According to r²SCAN, Pd₂EuP₂ in I4/mmm has a largest atom-resolved magnetic moment of 6.72 μ_B, a magnetization of 0.00 T and an absolute spin polarisation at the Fermi level of 0.0 %. According to r2SCAN+U+rVV10, TiRbCl₃ in R3̄c has a largest atom-resolved magnetic moment of 1.57 μ_B, a magnetization of 0.00 T and an energy gain of the FM state over the most stable alternative spin configuration of -4 meV per magnetic atom. At the r2SCAN+rVV10 level, V₃Ba₂K₂F₁₂ in P3 (remark: the magnetic order is undecided) shows a largest atom-resolved magnetic moment of 2.20 μ_B, a magnetization of 0.13 T and an energy gain of the FM state over the most stable alternative spin configuration of -122 meV per magnetic atom. According to r2SCAN+U, Fe₃O₂F₅ in Cmmm has a largest atom-resolved magnetic moment of 3.98 μ_B, a magnetization of 0.00 T and an energy gain of the FM state over the most stable alternative spin configuration of -213 meV per magnetic atom. According to GGA-PBE, MnRbF₄ in P2₁/c has a largest atom-resolved magnetic moment of 3.16 μ_B, a magnetization of 0.47 T and an energy gain of the FM state over the most stable alternative spin configuration of 0.0 meV per magnetic atom. Measurements on MnRbF4 (phase not stated) find an ordered moment of 2.97 μB (for Mn, 1.5 K, neutron powder diffraction). At the r2SCAN+U level, V₃Ba₂Cs₂F₁₂ in P3̄m1 shows a largest atom-resolved magnetic moment of 2.23 μ_B, a magnetization of 0.00 T and an energy gain of the FM state over the most stable alternative spin configuration of -75.4 meV per magnetic atom. According to r2SCAN+U, MnCoSiO₄ in Cc has a largest atom-resolved magnetic moment of 4.06 μ_B, a magnetization of 0.00 T and an energy gain of the FM state over the most stable alternative spin configuration of -38 meV per magnetic atom. According to r2SCAN+U, MnCuRbF₆ in I4̄m2 has a largest atom-resolved magnetic moment of 3.23 μ_B and a magnetization of 0.27 T. At the r²SCAN level, Cd3MnS4 in P-43m shows a largest atom-resolved magnetic moment of 4.23 μ_B, a magnetization of 0.00 T and an energy gain of the FM state over the most stable alternative spin configuration of -8 meV per magnetic atom. According to r²SCAN, CoNi₂O₄ spinel in Fd3̄m has a largest atom-resolved magnetic moment of 2.69 μ_B, a magnetization of 0.17 T, an absolute spin polarisation at the Fermi level of 100 % and an energy gain of the FM state over the most stable alternative spin configuration of -207 meV per magnetic atom. According to r²SCAN, KAgF5 in P21 has a largest atom-resolved magnetic moment of 0.33 μ_B, a magnetization of 0.00 T and an energy gain of the FM state over the most stable alternative spin configuration of -24 meV per magnetic atom. At the r2SCAN+U level, CrLi₂F₆ in P4₂/mnm (remark: the magnetic order is undecided) shows a largest atom-resolved magnetic moment of 1.64 μ_B, a magnetization of 0.25 T and an energy gain of the FM state over the most stable alternative spin configuration of 1 meV per magnetic atom. According to r²SCAN, CrReRuP in I-4 has a largest atom-resolved magnetic moment of 2.19 μ_B, a magnetization of 0.00 T, an absolute spin polarisation at the Fermi level of 0.0 % and an energy gain of the FM state over the most stable alternative spin configuration of -63.9 meV per magnetic atom. According to r2SCAN+U, CrMgK₂F₆ in P4/mmm has a largest atom-resolved magnetic moment of 3.13 μ_B, a magnetization of 0.00 T and an energy gain of the FM state over the most stable alternative spin configuration of -15 meV per magnetic atom. At the r²SCAN level, Al₆LaBa in P4/nmm (remark: the magnetic order is undecided) shows a largest atom-resolved magnetic moment of 0.21 μ_B, a magnetization of 0.00 T, an absolute spin polarisation at the Fermi level of 0.0 % and an energy gain of the FM state over the most stable alternative spin configuration of -2 meV per magnetic atom. According to r2SCAN+rVV10, GdBiSe3 in R3c has a largest atom-resolved magnetic moment of 6.98 μ_B, a magnetization of 0.00 T and an energy gain of the FM state over the most stable alternative spin configuration of -1 meV per magnetic atom. At the r2SCAN+rVV10 level, VTaO₄ in P2₁2₁2 shows a largest atom-resolved magnetic moment of 1.48 μ_B, a magnetization of 0.00 T and an energy gain of the FM state over the most stable alternative spin configuration of -1.1 meV per magnetic atom. According to r2SCAN+rVV10, MnBi₂O₃F₃ in P1̄ (remark: the magnetic order is undecided) has a largest atom-resolved magnetic moment of 3.41 μ_B, a magnetization of 0.39 T and an energy gain of the FM state over the most stable alternative spin configuration of 0.0 meV per magnetic atom. According to r²SCAN, MnFe₂Ge in Fm3̄m has a largest atom-resolved magnetic moment of 2.97 μ_B, a magnetization of 0.00 T, an absolute spin polarisation at the Fermi level of 0.0 % and an energy gain of the FM state over the most stable alternative spin configuration of -109 meV per magnetic atom. As measured, MnFe2Ge (hexagonal DO19, P63/mmc) has a saturation moment per atom of 1.212 μB (5 K, vibrating sample magnetometry). According to r²SCAN, L21 SnMnPd₂ has a largest atom-resolved magnetic moment of 4.21 μ_B, a magnetization of 0.79 T, an absolute spin polarisation at the Fermi level of 11 % and an energy gain of the FM state over the most stable alternative spin configuration of 33 meV per magnetic atom. Measurements on SnMnPd2 (Fm-3m) find an ordered moment of 4.23 μB (for Mn, magnetic and neutron diffraction study) and a saturation moment per atom of 1.05 μB (ground state). According to r2SCAN+rVV10, Gd(OH)3 in P21 has a largest atom-resolved magnetic moment of 6.89 μ_B, a magnetization of 0.00 T and an energy gain of the FM state over the most stable alternative spin configuration of -1 meV per magnetic atom. In experiments on Gd(OH)3 (P63/m), the saturation moment per atom is 0.9986 μB (powder, in a saturating field, 2 K, SQUID magnetisation). According to GGA-PBEsol, CrMn₂NaO₆ in C2/c (remark: the magnetic order is undecided) has a largest atom-resolved magnetic moment of 2.27 μ_B, a magnetization of 0.00 T and an energy gain of the FM state over the most stable alternative spin configuration of -95 meV per magnetic atom. At the r²SCAN level, Hg₈PdMn in I4/mmm shows a largest atom-resolved magnetic moment of 3.91 μ_B, a magnetization of 0.00 T, an absolute spin polarisation at the Fermi level of 0.0 % and an energy gain of the FM state over the most stable alternative spin configuration of -249 meV per magnetic atom. According to r2SCAN+U+rVV10, VMn₂Cl₆ in P3̄1m has a largest atom-resolved magnetic moment of 4.48 μ_B, a magnetization of 0.42 T and an energy gain of the FM state over the most stable alternative spin configuration of -14.6 meV per magnetic atom.